* ScAlCO (R-3m): DFT-HSE06 calculated band gap E_g 1.18 eV
* Rb2MnFeC6N6 (#225): DFT-HSE06 calculated band gap E_g 4.82 eV
* Cu2MnTeO6 (R3): DFT-HSE06 calculated band gap E_g 0.07 eV
* Au3NbSeTe3 (#160): GW (G0W0 from HSE06) calculated band gap E_g 1.69 eV
* Ag2ZnSiTe4 (#82): G0W0 with spin-orbit coupling calculated band gap E_g 1.51 eV
* RbHgIF2 (P21/m): r²SCAN+rVV10 calculated band gap E_g 2.57 eV
* MgFe2O4 (C2/m): DFT-HSE06 calculated band gap E_g 3.53 eV
* Hf6N5 (hafnium nitride) (#193): DFT-r2SCAN calculated band gap E_g 0.00 eV
* germanium ditelluride (#140): r²SCAN-L calculated band gap E_g 0.00 eV [observed: GeTe2 (phase not stated): optical gap 0.84 eV (film, annealed at 60 °C, partly crystallised, Tauc plot)]
* SrSnGeO5 (#2): DFT-r2SCAN calculated band gap E_g 3.21 eV
* RhSn2 (I4/mcm), +2% biaxial strain in the (110) plane: DFT-r2SCAN calculated band gap E_g 0.00 eV [observed: unstrained RhSn2 (C16, I4/mcm): band gap 0 eV (a metal, no gap)]
* CdZn3Se3Te (#160): r²SCAN+rVV10 calculated band gap E_g 1.03 eV
* LiVTe2 (lithium vanadium telluride) (#194), under biaxial strain of +2% in the (0001) plane, other dimensions fixed: B1WC calculated band gap E_g 0.83 eV
* Li3GaP2O8 (#12): MGGAC calculated band gap E_g 5.62 eV
* Ge2MoO6 (#12): DFT-HSE06 calculated band gap E_g 1.81 eV
* IrRh3 intermetallic (#221): HSE12s calculated band gap E_g 0.00 eV
* Ti6Ga2C (titanium gallium carbide) (#123): HISS calculated band gap E_g 0.00 eV
* LiMg2InTe4 (lithium magnesium indium telluride) (#121): HSE06+D3 calculated band gap E_g 2.72 eV
* Cd2HgSTe2 (#8): r²SCAN0+SOC calculated band gap E_g 1.54 eV
* C18H10CuN4O4 (#2): DFT-HSE06 calculated band gap E_g 3.56 eV
* SrPdBi3 intermetallic (#31): r²SCAN+rVV10 calculated band gap E_g 0.00 eV
* ZnP2 (P63/mmc): DFT-HSE06 calculated band gap E_g 0.00 eV [observed: ZnP2 (P41212): band gap 2.18 eV (single crystal, 293 K)]
* Cs2HfCl5F (#107): DFT-HSE06 calculated band gap E_g 5.55 eV
* Zr5NbMn6 intermetallic (#71): DFT-r2SCAN calculated band gap E_g 0.00 eV